Measurements on CeCo2As2 (I4/mmm, 10 atoms per cell, 295 K, powder X-ray diffraction) yield a unit-cell volume of 165.6 Å³.

By experiment, one obtains for Rb2Cr2O7 (C2/c, 44 atoms per cell, diffraction) a unit-cell volume of 778.2 Å³.

Measurements on EuAl2Ge2 (P-3m1, Z = 1, 293 K, diffraction) yield a unit-cell volume of 112.6 Å³.

By experiment, one obtains for Sm4Bi3 (I-43d, Z = 4) a unit-cell volume of 945.5 Å³.

By experiment, one obtains for EuSnAu (Imm2, 60 atoms per cell, diffraction) a unit-cell volume of 1506 Å³.

By experiment, one obtains for PtO (PtS type, P42/mmc, 4 atoms per cell) a unit-cell volume of 49.77 Å³.

Measurements on GdSn3 (Pm-3m, Z = 1, experimental value quoted from Iandelli and Palenzona) yield a unit-cell volume of 102.4 Å³.

By experiment, one obtains for CdYb2S4 (spinel, Fd-3m, Z = 8) a unit-cell volume of 1351 Å³.

By experiment, one obtains for Ca2MnO4 (I41/acd, 56 atoms per cell, 300 K, neutron powder diffraction) a unit-cell volume of 649 Å³.

By experiment, one obtains for CsCu4S3 (P4/mmm, Z = 1) a unit-cell volume of 153.1 Å³.

Measurements on Tl2KMoF6 (Fm-3m, 40 atoms per cell, powder, X-ray diffraction) yield a unit-cell volume of 721.7 Å³.

By experiment, one obtains for Ni3Mo (Pmmn, 8 atoms per cell, diffraction) a unit-cell volume of 95.23 Å³.

By experiment, one obtains for Cs2HgPdCl6 (I4/mmm, 20 atoms per cell, diffraction) a unit-cell volume of 600.6 Å³.

Measurements on MoBe22 (ReBe22 type, Fd-3m, Z = 8) yield a unit-cell volume of 1577 Å³.

Measurements on Ag3AuSe2 (I4132, 48 atoms per cell, diffraction) yield a unit-cell volume of 985.1 Å³.

Measurements on HgTe (cF8, F-43m, Z = 4) yield a unit-cell volume of 268.3 Å³.

Measurements on FeGe (cubic B20, P213, Z = 4, 290 K) yield a unit-cell volume of 103.9 Å³.

By experiment, one obtains for CoSe2 (pyrite, Pa-3, 12 atoms per cell) a unit-cell volume of 200.9 Å³.

Measurements on LaNiO3 (R-3c, hexagonal axes, Z = 6, diffraction) yield a unit-cell volume of 337.4 Å³.

By experiment, one obtains for UPb3 (Pm-3m, Z = 1, 298 K, X-ray diffraction) a unit-cell volume of 110 Å³.

By experiment, one obtains for GdInCu2 (Fm-3m, 16 atoms per cell, polycrystal, 298 K, powder X-ray diffraction) a unit-cell volume of 296 Å³.

By experiment, one obtains for CsBr (CsCl type, Pm-3m, Z = 1) a unit-cell volume of 78.95 Å³.

By experiment, one obtains for GeH12C6Se2Cl2 (Cmc21, Z = 4, 120 K, diffraction) a unit-cell volume of 1114 Å³.

Measurements on Mo4P3 (Pnma, 56 atoms per cell, diffraction) yield a unit-cell volume of 802.7 Å³.